Calculated properties

r2SCAN meta-GGA run on Fe3V2 (I4/mmm) finished: L* = 76, a* value = 2, b* value = -3, CIELAB chroma = 3
r2SCAN meta-GGA run on CaLaP2Pd5 (P4/mmm) finished: atomic volume = 17.3 A^3/atom
AM05 run on BaCd2O3 (Immm) finished: electron band mass = 0.19 m₀
r2SCAN meta-GGA run on half-Heusler FeNbSb finished: elastic stiffness C11 = 342 GPa, elastic stiffness C12 = 97.8 GPa, elastic stiffness C44 = 71.8 GPa
r²SCAN+rVV10 run on C2/c LiTa3O8(110) on Pnma Ca2Si(001) finished: ideal work of separation = 1.47 J m⁻², minimum atom–atom distance between film and substrate = 2.25 Å
r2SCAN meta-GGA run on LaPd2Sb2 (I4/mmm) finished: partial DOS of La 5d states at E_F per eV and La atom = 0.41, partial DOS of La 4f states at E_F per eV and La atom = 0.11, partial DOS of Pd 4d states at E_F per eV and Pd atom = 0.19, partial DOS of Sb 5s states at E_F per eV and Sb atom = 0.026, partial DOS of Sb 5p states at E_F per eV and Sb atom = 0.26
r²SCAN+rVV10 run on Ba3KNa5O6 (P21/m), (001) slab finished: surface semilocal ionization energy = 1.96 eV, surface electron affinity (semilocal DFT) = -1.18 eV
r2SCAN meta-GGA run on AlPtSc2 (P4/mmm) finished: width of the energy range where the principal components of Re ε differ in sign = 0.00 eV, ⟨ε_2^inter⟩ (800–2500 nm) = 30
r2SCAN meta-GGA run on MgO6Pd3 (Cmmm) finished: formation energy relative to the convex hull = 0.0 meV/atom, cohesion energy = 4.16 eV atom⁻¹, ρ = 6.66 g/cc
r²SCAN+rVV10 run on As2K4Zn (R-3m) finished: atomic volume = 35.6 A^3/atom [expt.: volume = 36.67 Å³/atom (293 K, diffraction)]
r²SCAN+rVV10 run on Cl3FrYb (Pm-3m) finished: Fr phonon band center = 38 cm-1, Yb phonon band center = 91 cm-1, Cl phonon band center = 138 cm-1
DFT (PBEsol) run on Al6As3GaP4 (R3m), +1.6% (0001) biaxial strain, out-of-plane dimension fixed finished: calculated lowest direct band-gap energy E_dir = 1.444 eV